Q: What does r²SCAN give for Sc4PSe3 in Cmmm, #65?
A: The mean atomic volume is 20.0 Å^3/atom.

Task: estimate the PET-OMat-S (machine-learned potential) result for Co3Ni7 in Amm2.
Answer: mean atomic volume 10.8 Å^3/atom

Task: estimate the r2SCAN+D3(BJ) result for YInGaAlSb4 in Pm, #6.
Answer: mean atomic volume 33.2 Å^3/atom

Task: estimate the r²SCAN result for Ge7Si in P-43m, #215.
Answer: mean atomic volume 22.4 Å^3/atom

Q: What does r²SCAN give for Bi3InO7 in C2221, #20?
A: The mean atomic volume is 14.5 Å^3/atom.

Q: What does r²SCAN give for CaRhBi2 in Cmcm?
A: The mean atomic volume is 27.3 Å^3/atom.

Task: estimate the PET-OMat-S (machine-learned potential) result for AlScN2 in P-4m2, #115.
Answer: mean atomic volume 12.6 Å^3/atom

Task: estimate the r²SCAN result for Zn5Ga2Al12 in Immm, #71.
Answer: mean atomic volume 16.3 Å^3/atom

Task: estimate the r2SCAN+D3(BJ) result for CdSe in R-3m.
Answer: mean atomic volume 30.6 Å^3/atom
In experiments on CdSe (P63mc), the volume is 28.05 Å³/atom (diffraction).

Q: What does r²SCAN give for a randomly mixed alloy of IrAs0.75P2.25 in Im-3, #204?
A: The mean atomic volume is 17.0 Å^3/atom.

Q: What does r2SCAN+U give for FeP2O6 in C2/c?
A: The mean atomic volume is 12.2 Å^3/atom.
When it is measured, the volume is 12.09 Å³/atom (295 K, diffraction).

Q: What does HSE give for Mg4CdHgTe6 in P1?
A: The mean atomic volume is 34.2 Å^3/atom.

Task: estimate the HSE result for WH in P63/mmc, #194 (-1.5% biaxial strain parallel to (0001)).
Answer: mean atomic volume 8.5 Å^3/atom

Q: What does GGA-PBEsol give for Ba2PdIn7 in P-4m2, #115?
A: The mean atomic volume is 27.7 Å^3/atom.

Task: estimate the vdW-DF2 result for Sr8BaLaZn2 in I4/mmm.
Answer: mean atomic volume 46.1 Å^3/atom

Q: What does r²SCAN give for Ba2Au4InSi3 in P-4m2, #115?
A: The mean atomic volume is 22.4 Å^3/atom.

Q: What does r²SCAN give for Ca4SnP in P4/mmm, #123?
A: The mean atomic volume is 30.9 Å^3/atom.

Q: What does HSE give for Ba2MgSe3 in Immm, #71?
A: The mean atomic volume is 31.0 Å^3/atom.

Q: What does r²SCAN give for AgUVO6 in P21/c, #14?
A: The mean atomic volume is 14.6 Å^3/atom.
Experimentally, it has a volume of 14.01 Å³/atom (diffraction).

Q: What does r²SCAN give for Be4PaN4 in I4/m, #87?
A: The mean atomic volume is 8.5 Å^3/atom.

Q: What does r²SCAN give for GdRuO4 in C2/c?
A: The mean atomic volume is 12.3 Å^3/atom.

Task: estimate the r²SCAN result for Ag9InGa2 in P4/mmm.
Answer: mean atomic volume 17.4 Å^3/atom

Task: estimate the r²SCAN result for Na2Gd2Ti3O10 in I4/mmm, #139.
Answer: mean atomic volume 12.0 Å^3/atom

Task: estimate the BLYP result for polydymite (Ni3S4).
Answer: mean atomic volume 16.1 Å^3/atom
As measured, it has a volume of 16.05 Å³/atom (diffraction).

Q: What does r²SCAN give for MgIn3 in Pm-3m, #221?
A: The mean atomic volume is 24.3 Å^3/atom.

Task: estimate the r²SCAN result for TaNb6Mo3 in P21/m, #11.
Answer: mean atomic volume 17.2 Å^3/atom

Task: estimate the r²SCAN result for SrCaNCl in R3m, #160.
Answer: mean atomic volume 20.9 Å^3/atom

Task: estimate the r²SCAN result for La3Mg2Ag3 in P63/mcm.
Answer: mean atomic volume 26.6 Å^3/atom

Task: estimate the r²SCAN result for V6CrSi in Amm2, #38.
Answer: mean atomic volume 12.8 Å^3/atom

Task: estimate the r²SCAN result for Tl2PbO4 in Fd-3m.
Answer: mean atomic volume 16.6 Å^3/atom

Task: estimate the r²SCAN result for Ba2ZnGa2 in C2/m.
Answer: mean atomic volume 29.4 Å^3/atom

Task: estimate the GGA-PBEsol result for Mo2Al3 in Fdd2, #43.
Answer: mean atomic volume 14.8 Å^3/atom